Computed values

DFT (r2SCAN) gives cubic perovskite lead manganite an avg. spin mag. moment per Mn (own + induced) of 3 Bohr magnetons. r²SCAN shifted to the HSE06 gap gives magnesium nitride (Mg$_3$N$_2$) (P6$_3$/mmc) a refractive index at 589 nm (E ⊥ c) of 2.20 and a refractive index n$_c$ at 589 nm of 2.35. Measurements on Mg3N2 (Ia-3) find a refractive index of 2.3 (film, at 886 nm, spectroscopic ellipsometry). DFT (r2SCAN) gives double perovskite Ca$_2$ScOsO$_6$ (at 300 K) a third- to second-order force ratio F$_3$/F$_2$ in percent at classical thermal displacements of 15, a 100 × τ$_{4ph}$⁻¹/τ$_{total}$⁻¹ for heat-carrying modes of 7 and a Wigner coherence term as a percentage of total κ$_L$ of 7. DFT (r2SCAN) predicts that Cu$_{12}$Mo$_3$O$_{16}$(SO$_4$)$_5$ (Pm) has an E$_{hull}$ of 10 meV atom⁻¹, an E$_{coh}$ per atom of 4.51 eV atom⁻¹ and a volumetric mass density of 4.43 g cm⁻³. r²SCAN+rVV10 predicts that germanium monoselenide (GeSe) (R$\bar{3}$m) (at 600 K) has a lattice thermal conductivity (κ$_l$) along [100] of 4.0 W/m-K, a lattice thermal conductivity along [010] of 4.0 W/m-K and a lattice thermal conductivity along the c axis of 0.59 W/m-K. r²SCAN+SOC gives Ag$_2$SnSeS$_2$ (Cmc2$_1$) (remark: The undoped crystal's own electrons and holes change the coefficient by 10 μV/K or more up to 10¹⁹ per cm³ at 600 K and up to 10²⁰ at 900 K, and the second set's often at heavier doping and lower temperature too. Those values, of which some even have their sign reversed, hang on the gap, and on giving electrons and holes the same relaxation time. r2SCAN usually makes a gap too narrow. HSE06 gives these bands a gap of 1.04 eV) an undoped conductivity σ along lattice vector a divided by scattering time τ at 300 K of 0.00029 ×10¹⁸ per Ω m s, an undoped conductivity σ along lattice vector a divided by scattering time τ at 600 K of 0.064 ×10¹⁸ per Ω m s, an undoped conductivity σ along lattice vector a divided by scattering time τ at 900 K of 0.44 ×10¹⁸ per Ω m s, a σ$_b$/τ (undoped, 300 K) of 0.00034 ×10¹⁸ per Ω m s, a σ$_b$/τ (undoped, 600 K) of 0.077 ×10¹⁸ per Ω m s and a σ$_b$/τ (undoped, 900 K) of 0.53 ×10¹⁸ per Ω m s. DFT (r2SCAN) predicts that a neutral Mo-site vacancy in molybdenum mononitride (MoN) (P6$_3$/mmc) (site 2a at 0 0 0, Mo-rich) has a formation energy before relaxation of -0.24 eV and a change in total magnetization of 0.0 Bohr magnetons. DFT (r2SCAN) predicts that BaSc$_2$As$_2$O (P4/mmm) has a Drude plasma energy ħΩ_p of 2.13 eV, an RMS Fermi velocity of 5.19 ×10⁵ m/s, a ρ$_0$ × λ of 58.0 ×10⁻¹⁶ Ω m², a min. plasma freq. of 1.69 eV, a maximum plasma energy ħω_p of 2.81 eV and an electrical resistivity times electron mean free path (ρ·λ) for transport along the best axis of 39.0 ×10⁻¹⁶ Ω m². DFT (r2SCAN) gives RbLaTe2O8 (C2/c) an effective mass of holes at 8° to the c-axis of 3.2 m_e, a hole effective mass at 8° from the normal to the bc plane of 10 m_e and a hole eff. mass (b direction) of 17 m_e. DFT (r2SCAN) predicts that La$_3$Rh$_2$Ga$_3$ (C2/m) has a gallium 4s occupation number per atom of 1.2, a Ga 4s-band center vs. E$_F$ (occupied states) of -6.25 eV, a gallium 4p occupation number per atom of 2.0 and a Ga 4p-band center vs. E$_F$ (occupied states) of -1.94 eV. hybrid DFT (HSE06) predicts that BaScF$_5$ (C2/c) has an electronic part of the relative permittivity (ε$_{el}$) of 2.48, an optical refractive index of 1.57, a birefringence magnitude of 0.017, an optical reflectivity at photon energies below E$_g$ of 0.050 and an optical polarizability of 7.51 Å³ per formula unit. hybrid DFT (HSE06) gives AuAlS$_2$ (P3m1) a formation energy of -0.66 eV atom⁻¹.